Calculated properties

CrRu2V5 (I4/mmm) / r2SCAN meta-GGA / spontaneous magnetization 0.074 T / spin polarisation P(EF) -36 %
ordered Hg0.5Cd0.5Se (P3m1) / r²SCAN+rVV10 / density of states at the Fermi level with spin-orbit coupling 0.009 per eV per atom
ordered GaAs0.25P0.75 (P-43m), point defect V_Ga, in the growth that favours it most / r²SCAN with HSE06 band edges (remark: further charges may be stable) / defect formation energy of the +3 charge state for EF at the valence band edge 2.10 eV / defect formation energy of the +2 charge state for EF at the valence band edge 2.58 eV / defect formation energy of the +1 charge state for EF at the valence band edge 2.62 eV / defect formation energy of the 0 charge state for EF at the valence band edge 3.77 eV / defect formation energy of the -1 charge state for EF at the valence band edge 4.20 eV / defect formation energy of the -2 charge state for EF at the valence band edge 4.93 eV
Al19.6Zr7.5Si7.2Mg3.4O62.3 glass / r²SCAN+rVV10 (remark: a learned potential made the glass) / high-frequency dielectric constant 3.07 / static dielectric constant 9.94
Pd2Y3Zn (P-3m1), (10-10) surface, 4.3 Å film / r²SCAN+rVV10 / WF 3.08 eV
orthorhombic BaSi2, -3% uniaxial strain along [010], other dimensions held / SCAN / calculated smallest valence-to-conduction band gap at the same k-point 1.146 eV [measured: BaSi2 (Pnma): smallest direct gap 1.39 eV (film, 500 nm, 295 K, direct absorption edge from photocurrent spectrum)]
NiB (010) (Cmcm) on KPrO2 (10-14) (R-3m) / r²SCAN+rVV10 / minimum atom–atom distance between film and substrate 1.94 Å / interface dipole Δ 2.24 eV
Au4Cu3Mg (I4/mmm) / r2SCAN meta-GGA / density ρ 13.73 g/cm3 / energy relative to the most stable decomposition products 30 meV atom⁻¹ / cohesive energy per atom 3.58 eV atom⁻¹ / electronic DOS g(EF) 0.28 per eV per atom
Ba4Cl5Sb (Immm) / r2SCAN meta-GGA / lowest optical phonon frequency at Γ (imaginary shown as negative) 40.29 1/cm / mean clamped-ion dielectric constant 3.691 / polarization-averaged long-wavelength refractive index 1.921
MgS14Si2Y6 (P3) / r2SCAN meta-GGA / electron polaron coupling constant α 1.64 / electron polaron binding energy 61 meV / electron polaron effective mass 1.1 mₑ / Fröhlich coupling constant α for holes 2.29 / hole-polaron binding energy Eb 86 meV / polaron-renormalized hole effective mass 3.1 mₑ
YIn3N4 (Cm) / r2SCAN meta-GGA / lattice contribution to the thermal conductivity at 300 K, maximized over direction (Boltzmann equation, r2SCAN functional) 52.46 W m-1 K-1
Ag4Al5 (I4/mmm), (100) surface, 12.8 Å film / r2SCAN meta-GGA / average distance from each atom to its closest neighbor 2.768 Å / extent of the slab's atomic coordinates along the surface normal 11.44 Å / shortest interatomic distance 2.702 Å
CaGe2IrPt (P4/nmm) / r2SCAN meta-GGA / orbital-resolved DOS at EF for Ca 3d (eV⁻¹ per Ca atom) 0.31 / orbital-resolved DOS at EF for Ir 5d (eV⁻¹ per Ir atom) 0.27 / orbital-resolved DOS at EF for Pt 5d (eV⁻¹ per Pt atom) 0.29 / orbital-resolved DOS at EF for Ge 4s (eV⁻¹ per Ge atom) 0.058 / orbital-resolved DOS at EF for Ge 4p (eV⁻¹ per Ge atom) 0.32
KRhSe2 (R-3m) / r2SCAN meta-GGA / lowest optical phonon frequency at Γ (imaginary shown as negative) 104.8 1/cm / lattice thermal conductivity at 300 K, averaged over x, y and z 6.142 W m-1 K-1 / lattice contribution to the thermal conductivity normal to the c axis at 300 K 7.831 W m-1 K-1 / c-axis component of the lattice thermal conductivity tensor at 300 K 2.765 W m-1 K-1 / κl,avg (300 K, no isotope scattering) 6.273 W m-1 K-1
FeGeSi30 (P1) / r2SCAN meta-GGA / formation energy from the elements 0.08 eV atom⁻¹
CaMoO4 (I41/amd) / rMS-RPBEl / V/N 15.8 Å³ per atom [measured: CaMoO4 (I41/a): volume 12.99 Å³/atom (298 K, diffraction)]
F5N2Nb (Imm2) / r²SCAN and r²SCAN+rVV10 / largest linear electro-optic coefficient 2.33 pm/V / maximum electro-optic figure of merit n³r 6.82 pm/V / largest electro-optic n³r normalised to the permittivity along the field 1.53 pm/V
Co25Ni4 (I-43m) / r2SCAN meta-GGA / spontaneous magnetization 1.78 T / spin polarisation P(EF) -76 %
BaCaCr2O8 (P-3m1), (10-10) surface, ending in O (out of CrO2) over CrO (out of CrO2) and 2 O / r2SCAN meta-GGA / offset of occupied surface levels above the VB edge 0.76 eV / scalar surface stress ½ Tr f (positive if tensile) -0.4 N/m
In5Mg8Sn (I-4) / r2SCAN meta-GGA / density of states at the Fermi level with spin-orbit coupling 0.38 per eV per atom
TaNbW2S8 (Pmm2) / r²SCAN+rVV10 / ε2^inter(3 eV) 9.3 / ε2^inter(5 eV) 9.4
MgYZn (P-62m) / r2SCAN meta-GGA / small-sphere absorption in water over the 400–700 nm range 22 μm²/μm³ / small-sphere absorption in water over the 700–1350 nm range 4.6 μm²/μm³
ordered Cs0.75K0.25HO (P1) / r2SCAN meta-GGA / V/N 17.6 Å³ per atom
AuPtSb4 (P21/c) / r2SCAN meta-GGA / shear modulus 44.9 GPa / Young's modulus E 116 GPa / Poisson ratio 0.30 / density ρ 10.1 g/cm3 / B 95.7 GPa / elastic anisotropy index Aᵁ 0.38
Al5Ni2Sr (Immm) / r²SCAN, from the optical spectrum / intraband plasma frequency 4.67 eV
I-4 ZnGa2Te4(001) on Pm-3m BaSnO3(110), fit 4 / r²SCAN+rVV10 / work of separation 0.864 J/m2 / minimum atom–atom distance between film and substrate 1.87 Å / interface dipole Δ 0.150 eV
HfNi9Y2 (R-3m) / r2SCAN meta-GGA / resistivity–mean free path product along the worst axis 18.1 ×10⁻¹⁶ Ω m² / transport spin polarisation 6 %
I2SeTe (Cm) / r²SCAN+rVV10 / calculated direct gap Eg^dir 0.76 eV / calculated energy gap including spin-orbit interaction 0.18 eV
AuCl6Fr2Sb (Fm-3m) / r²SCAN+rVV10 / formation energy relative to the convex hull 86 meV atom⁻¹ / density ρ 5.38 g/cm3 / energy of formation including the spin-orbit interaction -1.410 eV atom⁻¹
YSn2Bi (P4/mmm) / r²SCAN+rVV10 / small-sphere absorption in water over the 400–700 nm range 11 μm²/μm³ / small-sphere absorption in water over the 700–1350 nm range 2.6 μm²/μm³
Ti3Nb3GeSi2 (P-62m) / r2SCAN meta-GGA / reflectivity for light of wavelength 450 nm 41 % / reflectivity for light of wavelength 550 nm 60 % / reflectivity for light of wavelength 633 nm 62 % / reflectivity for light of wavelength 650 nm 62 %
chalcopyrite CdSiAs2 (I-42d), Si on As's site, in the growth that favours it most / r²SCAN with HSE06 band edges / defect formation energy of the 0 charge state for EF at the valence band edge 1.19 eV / defect formation energy of the -1 charge state for EF at the valence band edge 1.56 eV